{"formula": "NiBi₃", "sg": "P2₁/m, monoclinic", "xc": "r2SCAN+rVV10", "E_hull [meV atom⁻¹]": 74, "E_coh [eV per atom]": 3.07, "electronic DOS g(E_F) [per eV per atom]": 0.44, "bare electronic specific heat coefficient γ [mJ/(mol K²)]": 4.12, "volumetric mass density [g/cc]": 10.89, "formation energy E_f calculated with spin–orbit coupling (SOC) [eV per atom]": 0.102, "experiment": "NiBi3 (Pnma): density = 10.9 g/cm³ (single crystal, X-ray density, X-ray diffraction); NiBi3 (Pnma): Sommerfeld coefficient = 11.08 mJ/(mol K²) (from the low-temperature heat capacity, on a polycrystal), formation enthalpy = -8.001 kJ/mol (298.15 K, solution calorimetry in liquid Bi)"}
{"formula": "pyrochlore Mn₂Sb₂O₇", "xc": "r2SCAN+U", "phonon entropy at 50 K [J/(mol K)]": 16, "phonon entropy at 100 K [J/(mol K)]": 62, "phonon entropy at 200 K [J/(mol K)]": 154, "phonon entropy at 298 K [J/(mol K)]": 231, "phonon entropy at 600 K [J/(mol K)]": 395, "phonon entropy at 1000 K [J/(mol K)]": 528}
{"formula": "orthorhombic-I HfO2", "sg": "Pbca", "xc": "r2SCAN meta-GGA", "isochoric molar heat capacity at 50 K [J/(mol K)]": 7.8, "isochoric molar heat capacity at 100 K [J/(mol K)]": 21.9, "isochoric molar heat capacity at 200 K [J/(mol K)]": 44.1, "isochoric molar heat capacity at 298 K [J/(mol K)]": 56.4, "isochoric molar heat capacity at 600 K [J/(mol K)]": 69.0, "isochoric molar heat capacity at 1000 K [J/(mol K)]": 72.6, "experiment": "HfO2 (phase not stated): heat capacity = 60.3 J/(mol K) (298 K)"}
{"formula": "Nb₂FePd₉", "sg": "P4/mmm, tetragonal", "xc": "r2SCAN meta-GGA", "E_hull [meV atom⁻¹]": 27, "E_coh [eV per atom]": 4.86, "electronic DOS g(E_F) [per eV per atom]": 0.30, "bare electronic specific heat coefficient γ [mJ/(mol K²)]": 8.5, "volumetric mass density [g/cc]": 11.03}
{"formula": "MnFeAl", "sg": "I4mm", "xc": "PBEsol+DMFT", "Sommerfeld constant [mJ/(mol K²)]": 10.476}
{"formula": "KV₅Se₈", "sg": "Cm, monoclinic", "xc": "r2SCAN meta-GGA", "phonon entropy at 50 K [J/(mol K)]": 49, "phonon entropy at 100 K [J/(mol K)]": 162, "phonon entropy at 200 K [J/(mol K)]": 351, "phonon entropy at 298 K [J/(mol K)]": 479, "phonon entropy at 600 K [J/(mol K)]": 715, "phonon entropy at 1000 K [J/(mol K)]": 892}
{"formula": "Ba₂AgTaO₆", "sg": "Fm3̄m, cubic", "xc": "r2SCAN meta-GGA", "phonon entropy at 50 K [J/(mol K)]": 23, "phonon entropy at 100 K [J/(mol K)]": 79, "phonon entropy at 200 K [J/(mol K)]": 183, "phonon entropy at 298 K [J/(mol K)]": 261, "phonon entropy at 600 K [J/(mol K)]": 419, "phonon entropy at 1000 K [J/(mol K)]": 543}
{"formula": "SrLa₂Ga₆", "sg": "P6/mmm, hexagonal", "xc": "r2SCAN meta-GGA", "E_hull [meV atom⁻¹]": 10, "E_coh [eV per atom]": 3.70, "electronic DOS g(E_F) [per eV per atom]": 0.47, "bare electronic specific heat coefficient γ [mJ/(mol K²)]": 9.90, "volumetric mass density [g/cc]": 5.93}
{"formula": "CaMgCo₄", "sg": "F4̄3m, cubic", "case": "uniaxial [001] strain of +1.5%, laterally clamped", "xc": "PBEsol+DMFT", "Sommerfeld constant [mJ/(mol K²)]": 132.00}
{"formula": "Ba₂IrAgC", "sg": "P4/mmm, tetragonal", "xc": "r2SCAN meta-GGA", "E_hull [meV atom⁻¹]": 34, "E_coh [eV per atom]": 4.56, "electronic DOS g(E_F) [per eV per atom]": 0.49, "bare electronic specific heat coefficient γ [mJ/(mol K²)]": 5.75, "volumetric mass density [g/cc]": 7.31, "formation energy E_f calculated with spin–orbit coupling (SOC) [eV per atom]": -0.223}
{"formula": "amorphous Zn53Ga39Sn8 oxide", "xc": "r2SCAN+rVV10", "remark": "a learned potential made the glass", "vibrational entropy (300 K) [k_B per atom]": 2.57, "ZPE [meV atom⁻¹]": 64.4}
{"formula": "rutile VO2", "sg": "P42/mnm", "xc": "r2SCAN+U", "phonon entropy at 50 K [J/(mol K)]": 1.5, "phonon entropy at 100 K [J/(mol K)]": 8.7, "phonon entropy at 200 K [J/(mol K)]": 29.4, "phonon entropy at 298 K [J/(mol K)]": 49.2, "phonon entropy at 600 K [J/(mol K)]": 93.6, "phonon entropy at 1000 K [J/(mol K)]": 129.9, "experiment": "VO2 (P21/c): standard entropy = 51 J/(mol K) (298 K)"}
{"formula": "Ca₃Pd₂Zn₉", "sg": "Immm, orthorhombic", "xc": "r2SCAN, harmonic, at constant volume", "harmonic heat capacity at 298 K by r2SCAN [J/(mol K)]": 336}
{"formula": "Cu₂ZnSiTeS₃", "sg": "Cm, monoclinic", "xc": "r2SCAN meta-GGA", "isochoric molar heat capacity at 50 K [J/(mol K)]": 54.4, "isochoric molar heat capacity at 100 K [J/(mol K)]": 108.8, "isochoric molar heat capacity at 200 K [J/(mol K)]": 160.8, "isochoric molar heat capacity at 298 K [J/(mol K)]": 179.2, "isochoric molar heat capacity at 600 K [J/(mol K)]": 194.4, "isochoric molar heat capacity at 1000 K [J/(mol K)]": 197.6}
{"formula": "inverse Heusler Mn₂CoSi", "sg": "F4̄3m, cubic", "xc": "r2SCAN meta-GGA", "E_hull [meV atom⁻¹]": 71, "E_coh [eV per atom]": 4.28, "electronic DOS g(E_F) [per eV per atom]": 0.46, "bare electronic specific heat coefficient γ [mJ/(mol K²)]": 4.32, "volumetric mass density [g/cc]": 7.30}
{"formula": "HfVTi₃S₁₀", "sg": "P3m1, trigonal", "xc": "PBEsol+DMFT", "Sommerfeld constant [mJ/(mol K²)]": 29.99}